DFT results

CaTaO2N [Pmc21] by DD-r2SCANH with spin-orbit coupling -> excess of the least direct gap over the band gap by DD-r2SCANH 0.06 eV
NaCaTi2SiO6(PO4) [C2] by DFT-r2SCAN -> density 3.43 g/cm³, energy above competing phases 5 meV/atom, cohesive energy 6.13 eV/atom
LiH2PO2 [C2/m] by r2SCAN+D4 -> net magnetic moment 0.0 μB/atom
K2TiP2 [P-4m2] by DFT-r2SCAN -> calculated band gap 0.7 eV
zinc-doped GaAs with a dopant concentration of 10^18.8 cm⁻³, annealed at 475 °C after growth at 475 °C, an anion share of 0.33 and a hydrogen partial pressure of 10^−1 bar by VASP (PBEsol with hybrid band edges) -> log10 of the holes per cm³ 18.80, acceptor level 0.0223 eV, supersaturation 0.0301 eV
B1 InN, neutral native In interstitial (In_i), 32-atom cell by revPBE (remark: doubtful) -> density of states within about 0.4 eV of the Fermi level 0.167 states/eV per atom
B1 KBr by DFT-PBEsol -> volume 35 Å³/atom; vs experimental value: volume 35.69 Å³/atom (diffraction)
Rb5Sc3Mo2Se10 [C2/m] by r2SCAN+rVV10 -> volume 27 Å³/atom
Li5AlO4 [Pmmn] by DFT-PBEsol -> density 2.26 g/cm³; vs experimental value: Li5AlO4 (phase not stated): density 2.22 g/cm³
BeSiSb2 [P-4m2] by DFT-r2SCAN -> formation energy 0.0 eV/atom
PdV2S6 [C2/m] by r2SCAN+rVV10, from the Fermi surface -> mean plasma frequency 2.10 eV
Na7NbSiSe8 [P1] by DFT-r2SCAN -> volume 27 Å³/atom
Ta2VO3 [P4/mmm] by DFT-PBE -> density 10.69 g/cm³, energy above competing phases 51 meV/atom, cohesive energy 7.13 eV/atom, states at Fermi level 0.50 per eV per atom
PbZnTe2 [P3m1] by r2SCAN+rVV10 -> density 6.84 g/cm³, energy above competing phases 74 meV/atom, cohesive energy 2.89 eV/atom
Na3Ga5S6 [C2/m] by DFT-r2SCAN -> formation energy -0.9 eV/atom
Ti3InN [Pm-3m] by DFT-PBEsol -> volume 14 Å³/atom
cuprite (Cu2O), -1% biaxial strain in the (001) plane by rev-vdW-DF2 -> hole mass (harmonic mean over directions) 0.412 m_e, energy relative to the unstrained cell 0.401 meV/atom, mean in-plane stress, positive in tension -0.472 GPa; vs experimental value: unstrained Cu2O (Pn-3m): hole mass 0.7 m_e
Cu2Ta3S6 [Cm] by DFT-PBE -> net magnetic moment 0.0 μB/atom
GdZrP [I4/mmm] by DFT-r2SCAN -> largest atomic moment 7.28 μB, magnetisation 0.00 T, size of the spin polarisation at Fermi level 0.0 %, lead of parallel spins over the best other order -15 meV per magnetic atom
Li2ZnO2 [P-3m1], no spin by DFT-r2SCAN -> volume 9 Å³/atom
CuCl [I41/amd] by DFT-r2SCAN -> density 3.85 g/cm³, cohesive energy 3.13 eV/atom; vs experimental value: CuCl (F-43m): cohesive energy 3.16 eV per atom (heats of formation); CuCl (nantokite, F-43m): density 4.14 g/cm³ (measured specific gravity)
chalcopyrite LiGaTe2 by PBE0 -> calculated band gap 3.2 eV; vs experimental value: band gap 2.31 eV (chalcopyrite)
Cs2CdTiTe4 [I-42m] by DFT-r2SCAN -> density 4.95 g/cm³, energy above competing phases 45 meV/atom, cohesive energy 3.00 eV/atom
O3-KCrO2, double counting: following, kelvin: 600 by PBEsol+DMFT at 600 K -> magnetic ions' share of the states at the poorer edge of the gap by DMFT, taken as 0 if there is no gap or a wide band sets it 80 %, mean lasting moment of the Cr atoms by DMFT 2.9 μB